Crystal; Space group; Case; Method; Remark; Result; measured
ordered Ta0.5Nb2.5Sn; No. 115; -; DFT (r2SCAN); -; "elastic constant (C11) 274 GPa; elastic constant (C12) 139 GPa; elastic constant (C13) 117 GPa; elastic constant (C33) 284 GPa; elastic constant (C44) 32.8 GPa; elastic constant (C66) 25.2 GPa"; -
TaNiPt; C2/m; +1% biaxial strain in the (001) plane; PBEsol+DMFT; -; "largest lasting moment of a d shell in the paramagnet 0.057 μB; largest instantaneous moment of a d shell 1.046 μB; mass enhancement of the quasiparticles 1.134"; -
Ca2IrNi; No. 160; -; vdW-DF2; -; net magnetic moment 0.00 μB/atom; -
Rb4NbO4; No. 12; -; DFT (PBEsol); -; formation energy -1.64 eV/atom; -
Cu2InGe; No. 11; -; DFT (r2SCAN); -; volume 16.5 Å³/atom; -
MgCdZnS3; P3m1; -2.4% biaxial strain in the (0001) plane; HSEsol; -; calculated smallest direct gap 2.672 eV; -
C7H8BrNO; No. 2; -; r2SCAN+rVV10; -; hole mass (at 10° from b) 8.3 m_e; -
ordered Zn0.625Cd0.375Te; No. 1; -; DFT (PBEsol); -; mean distance from Cd to its 4 nearest neighbours 2.802 Å; -
TaNbMo3; No. 107; -; DFT (r2SCAN); -; formation energy -0.16 eV/atom; -
RbPuGe2Br8; No. 2; -; r2SCAN+rVV10 shifted to the HSE06 gap; -; "refractive index at long wavelengths 1.89; electronic permittivity 3.58; refractive index at 589 nm 1.94; birefringence at long wavelengths 0.117; birefringence at 589 nm 0.138; Abbe number 24"; -
La2Ni3RhSi4; No. 115; -; DFT (r2SCAN); -; volume 16.4 Å³/atom; -
NiCu2Sn4; C2/m; (001) surface, 15.4 Å film; r2SCAN+rVV10; -; work function 4.25 eV; -
Rb2Ra2SO2; C2/m; -; DFT (PBEsol); -; "transverse speed of sound in a polycrystal 1.500 km/s; elastic Debye temperature 158.0 K"; -
zinc-blende GeC; No. 216; -; DFT (PBEsol); -; hole mass (harmonic mean over directions) 0.338 m_e; -
C11H11IN2O2; P-1; -; r2SCAN+rVV10; -; "energy above hull 292 meV/atom; cohesive energy 4.83 eV/atom; density 1.99 g/cm³; formation energy with spin-orbit coupling -0.112 eV/atom"; -
MgZnAl6; Amm2; -; DFT (r2SCAN); -; states at the Fermi level 0.36 per eV per atom; -
orthorhombic BeSiN2; -; interstitial copper (Cu_i); DFT (r2SCAN); with one Be atom pushed out of its site; "binding energy of one added Cu atom -7.39 eV; volume that one added Cu atom takes up 13.3 Å³"; -
Bi5SbSe2Te7; P1; neutral Bi vacancy (site 2 of 5), 30-atom cell; DFT-LDA; -; "calculated widest gap near the Fermi level 0.264 eV; calculated gap between filled and empty levels 0.000 eV"; -
ZnSiO3 ilmenite; -; uniaxial [1-100] strain of -2.25%; hybrid DFT (HSE06); -; volume 8.9 Å³/atom; unstrained ZnSiO3 (C2/c): volume 11.05 Å³/atom (diffraction)
NbSe2; No. 166; -; r2SCAN+rVV10; -; "electrons per atom (filled shells, Nb 4d) 4.1; electrons per atom (filled shells, Se 4p) 4.3; band centre from the Fermi level (filled shells, Se 4p) -3.44 eV"; -
TlMgTiBr6; No. 9; -; hybrid DFT (HSE06); -; calculated band gap 2.53 eV; -
TaO(PO4); Cc; -; DFT (r2SCAN); signs depend on the cell's orientation; "electrons' part of the Pockels coefficient (r33) 1.22 pm/V; electrons' part of the Pockels coefficient (r31) 0.47 pm/V; electrons' part of the Pockels coefficient (r53) 0.44 pm/V; electrons' part of the Pockels coefficient (r13) 0.43 pm/V; electrons' part of the Pockels coefficient (r51) 0.38 pm/V; electrons' part of the Pockels coefficient (r11) 0.46 pm/V"; -
LaRh3Bi2; P21/m; -; DFT (r2SCAN); -; "field gradient Vzz (La) -2.61 ×10²¹ V/m²; field gradient's asymmetry (La) 0.65; quadrupole coupling size (La) 13.0 MHz; highest NQR line (La) 2.66 MHz"; -
VB3; R-3m; -; DFT (r2SCAN); -; volume 7.8 Å³/atom; -